First-principles data

1. MnGa4 (Im-3m, cubic): r2SCAN cohesive energy 3.06 eV/atom, states at Fermi level 0.22 per eV per atom, unenhanced Sommerfeld coefficient 2.60 mJ/(mol K²), density 6.42 g/cm³ [experimental value: Sommerfeld coefficient 9.15 mJ/(mol K²) (at low temperatures, by relaxation calorimetry, on several crystals glued together)]
2. VAgAl (P4/nmm): r2SCAN cohesive energy 3.88 eV/atom, states at Fermi level 0.41 per eV per atom, unenhanced Sommerfeld coefficient 2.91 mJ/(mol K²), density 6.79 g/cm³
3. Sb2Po2S (R-3m): r2SCAN+rVV10 cohesive energy 2.83 eV/atom, states at Fermi level 0.001 per eV per atom, unenhanced Sommerfeld coefficient 0.015 mJ/(mol K²), density 7.41 g/cm³, formation energy with spin-orbit coupling -0.077 eV/atom
4. ZrZnIn (C2/m, monoclinic): r2SCAN cohesive energy 3.54 eV/atom, states at Fermi level 0.50 per eV per atom, unenhanced Sommerfeld coefficient 3.51 mJ/(mol K²), density 7.67 g/cm³
5. Ta2V3Al (R-3m): r2SCAN cohesive energy 5.76 eV/atom, states at Fermi level 0.94 per eV per atom, unenhanced Sommerfeld coefficient 13.26 mJ/(mol K²), density 9.96 g/cm³, formation energy with spin-orbit coupling -0.176 eV/atom
6. In6Ga3Sn (R32, rhombohedral): r2SCAN cohesive energy 2.55 eV/atom, states at Fermi level 0.37 per eV per atom, unenhanced Sommerfeld coefficient 8.8 mJ/(mol K²), density 6.78 g/cm³, formation energy with spin-orbit coupling 0.071 eV/atom
7. BaCaRh4 (F-43m): r2SCAN cohesive energy 4.56 eV/atom, states at Fermi level 0.81 per eV per atom, unenhanced Sommerfeld coefficient 11.40 mJ/(mol K²), density 8.60 g/cm³
8. Ti3Mn5B2 (P4/mbm, tetragonal): r2SCAN cohesive energy 4.60 eV/atom, states at Fermi level 0.43 per eV per atom, unenhanced Sommerfeld coefficient 10.1 mJ/(mol K²), density 6.15 g/cm³